HSE run on Pb₃ZnSTe₂Se in Pm, no. 6, -1.2% uniaxial deformation along [001] finished: lattice constant a = 7.610 angstrom, b = 4.387 angstrom, unit-cell parameter c = 7.654 angstrom, density = 6.991 g/cm3, mean nearest-neighbour distance = 2.703 angstrom, shortest S–neighbor distance in the first coordination shell = 2.769 angstrom
r²SCAN run on MgGa₂TiO₆ in R3, no. 146 finished: density-of-states mass of conduction electrons = 12 m0, effective density of states for electrons at T = 300 K = 1e+21 per cm³, gap to the next-higher conduction band = 0.07 eV, mh = 3.8 m0, hole density-of-states effective mass = 5.4 m0, effective density of states in the valence band at 300 K = 3.1e+20 per cm³
HSE run on CaMg2N2 in P-3m1 finished: calculated band-gap energy = 3.26 eV; vs experiment: band gap = 3.25 eV (powder, optical reflectance)
r²SCAN run on Cs₄(HSeO₄)(HSO₄)₃ in P1, no. 1 finished: mh at 3° to [100] = 26 m0, effective mass of holes at 2° to the ab-plane normal = 44 m0
GGA-PBEsol run on Zr₂VRh₃ in Immm, no. 71 finished: N(E) within ~0.2 eV of EF = 0.937 states/eV per atom
r²SCAN+D3(BJ) run on Ga₂TeS in P6₃mc, no. 186, at 3 gigapascals finished: minimum optical phonon frequency ω_min at the Γ point (imaginary modes negative) = 26.78 cm^-1
r²SCAN run on Ce2CuO4 in I4/mmm finished: N(E) within ~0.2 eV of EF = 0.505 states/eV per atom, spin polarisation near the Fermi level = 86.16 %, max. atomic spin moment ms = 0.688 μ_B
HSE06 with spin–orbit coupling run on CaHfO3 in R-3c, holes finished: Seebeck coefficient (1e+18 cm⁻³ doping, 900 K) = 831 uV/K, Seebeck coefficient (1e+19 cm⁻³ doping, 900 K) = 633 uV/K, Seebeck coefficient (1e+20 cm⁻³ doping, 900 K) = 439 uV/K, Seebeck coefficient (1e+21 cm⁻³ doping, 900 K) = 266 uV/K
r²SCAN+rVV10 run on Sn(PF₆)F in P1, no. 1 finished: energy above the hull (EAH) = 0.0 meV atom⁻¹, cohesive energy = 4.21 eV/atom, density = 4.23 g/cm3, SOC-corrected formation energy = -2.736 eV/atom
r²SCAN run on Zr3Rh2PdZn3 in P-62m finished: per-atom electron population of the occupied Zn(3d) states = 9.9, centre of gravity of the occupied Zn 3d states with respect to the Fermi energy = -7.29 eV
r²SCAN run on ZrGe₀.₆₅Si₀.₃₅O₄ in I4₁/a, no. 88, random solid solution finished: ⟨dNN(Ge–O)⟩ = 1.77 angstrom, ⟨dNN(Si–O)⟩ = 1.66 angstrom
HSE run on RbKCu₂C₄ in P4̄m2, no. 115, at 2 gigapascals finished: effective mass of electrons = 0.40 m0